PbSb2O6-type strontium metaantimonate; GGA-PBE; V/N: 15.1 Å3/atom [lab value: volume 14.35 Å³/atom (294 K, diffraction)]
hexagonal NbHS2 (P6_3/mmc, No. 194); rev-vdW-DF2; V/N: 15.1 Å3/atom
trigonal TiTc2O6 (P-31m, No. 162); r²SCAN; magnetic moment: 0.00 μ_B/atom
orthorhombic Cd2ZnS3 (Imm2, No. 44); GGA-PBE; computed minimum direct band gap: 1.230 eV
rhombohedral Co2FeSbO6 (R3, No. 146); r²SCAN+U; enthalpy of formation: -1.53 eV per atom
zinc-blende Si0.5Ge0.5, -1.6% biaxial strain in the (001) plane; PET-OMat-S (machine-learned potential); lowest q = 0 optical phonon frequency ν_opt (minus sign if imaginary): 406.7 1/cm; mean κ_lat (T = 300 K): 118.3 W/(m K); in-plane (⊥ c) lattice thermal conductivity at 300 K: 116.0 W/(m K); lattice thermal conductivity κ_L along c at 300 K: 123.0 W/(m K); mean phonon thermal conductivity κ_ph at 300 K, excluding phonon-isotope scattering: 162.8 W/(m K)
Sr2CuAuAs2 (Pmm2); r²SCAN+rVV10; magnetic moment: 0.00 μ_B/atom
H4P2O7 (P1); r²SCAN+rVV10; magnetic moment: 0.00 μ_B/atom
rhombohedral CsYCdTe3 (R3m, No. 160), compare: structure; GGA-PBE; equilibrium volume V_0 (GGA-PBE): 39.02 Å3/atom; PBE formation energy: -1.075 eV per atom
hexagonal SrCuSb (P6_3/mmc, No. 194), compare: mixture; LDA; V_0 (LDA): 24.24 Å3/atom; formation energy in the local density approximation: -0.734 eV per atom
orthorhombic CsMgTaO4 (Pna2_1, No. 33); HSE; computed direct band gap: 5.82 eV
TiBrCl (C2/m); r²SCAN; computed direct band gap: 0.77 eV
cubic RhCuAl2 (Fm-3m, No. 225); r²SCAN; computed electronic band gap: 0.00 eV
cubic Ac3Au3As4 (I-43d, No. 220); r²SCAN+rVV10; enthalpy of formation: -1.03 eV per atom
cubic magnesium oxide (Fm-3m, No. 225), +3% shear strain between [001] and [110]; HSE06@PBE; computed electronic band gap: 6.35 eV [lab value: unstrained MgO (Fm-3m): band gap 7.8 eV (direct)]
triclinic Tl2Bi5O12 (P-1, No. 2); r²SCAN; site magnetic moment (max.): 0.15 μB; magnetisation μ_0M: 0.04 T; abs((N_↑ − N_↓)/(N_↑ + N_↓)) at E_F: 1 %; energy of the lowest non-ferromagnetic order relative to the ferromagnetic state: 4 meV per magnetic atom
trigonal BaB2O3F2 (P321, No. 150); HSE; computed electronic band gap: 8.71 eV
monoclinic lithium carbonate; PBE0; magnetic moment: 0.00 μ_B/atom
cubic LuGa3 (Pm-3m, No. 221); GGA-PBEsol; intrinsic resistivity at 300 K: 11.6 uOhm cm [lab value: resistivity 11.2 μΩ cm (AuCu3 type, single crystal, 300 K, four-probe dc)]
trigonal SrPb2Sb2 (P-3m1, No. 164); r²SCAN; V/N: 36.9 Å3/atom
ScNi (Pm-3m); GGA-PBEsol; unit-cell parameter a: 3.124 Å; ρ_calc: 5.644 g/cm^3; ⟨d_NN⟩: 2.706 Å; minimum first-shell coordination distance d_min of Ni: 2.706 Å; distance from Ni to its farthest first-shell neighbor: 2.706 Å [lab value: a = 3.171 Å (diffraction)]
CaCu3Ti4O12 (Im-3); r²SCAN+U; site magnetic moment (max.): 0.65 μB; magnetisation μ_0M: 0.00 T; energy of the lowest non-ferromagnetic order relative to the ferromagnetic state: -5 meV per magnetic atom [lab value: ordered moment 1 μB (perovskite-like, powder, for Cu, neutron diffraction)]
Nb3CN (R3m); GGA-PBEsol; electronic DOS in a window of about ±0.2 eV centered on the Fermi energy: 0.533 states/eV per atom; shear modulus (VRH average): 117.5 GPa; Young's modulus (Voigt–Reuss–Hill average): 307.7 GPa; stiffness matrix element C11: 463.7 GPa; stiffness matrix element C12: 148.8 GPa; stiffness matrix element C13: 197.3 GPa
monoclinic ordered PdTe0.5S1.5 (P2_1, No. 4); GGA-PBE; ρ_calc: 6.351 g/cm^3; ⟨d_NN⟩: 2.447 Å; unit-cell parameter a: 6.117 Å; b lattice parameter: 6.036 Å; c-axis lattice parameter: 6.225 Å; angle β between the conventional lattice vectors a and c: 96.56 °
monoclinic Tl2CuBeF6 (C2/c, No. 15); r²SCAN; magnetic moment: 0.10 μ_B/atom
tetragonal InGaTe5 (I-4, No. 82), gap: own, wavelength: 589, thickness: 500; r²SCAN+rVV10 with independent particles and r²SCAN+rVV10's gap, where absorption reaches 1 per μm; optical absorption edge taken at α = 1 μm⁻¹: 1.29 eV
hexagonal molybdenum mononitride (P-6m2, No. 187); GGA-PBEsol; ρ_calc: 9.32 g/cm^3; electronic density of states at the Fermi level N(E_F): 0.49 per eV per atom [lab value: MoN (phase not stated): density 9180 kg/m³]
monoclinic CoFeO2(OH)2 (Pm, No. 6); r²SCAN+rVV10; bulk modulus K: 167 GPa
monoclinic TiNiCo2Si2 (P2_1/c, No. 14), 2 + 2 superlattice; GGA-PBEsol; ρ_calc: 6.577 g/cm^3; ⟨d_NN⟩: 2.299 Å; unit-cell parameter a: 7.168 Å; b lattice parameter: 6.764 Å; c-axis lattice parameter: 5.845 Å; angle β between the conventional lattice vectors a and c: 90.21 °
B3 aluminum antimonide; RPBE; V/N: 30.9 Å3/atom [lab value: volume 28.86 Å³/atom (diffraction)]
fluorite-type purple plague; r²SCAN; photon-energy span of the optically clear window above the lowest-lying plasmon mode: 0.00 eV; spectral bandwidth of optical hyperbolicity: 0.00 eV; minimum plasma energy over polarizations: 7.72 eV
tetragonal tin monoxide, two-dimensional (2D) nanosheet, 4 layers; PBE+D3(BJ); cleaving energy: 0.57 J m-2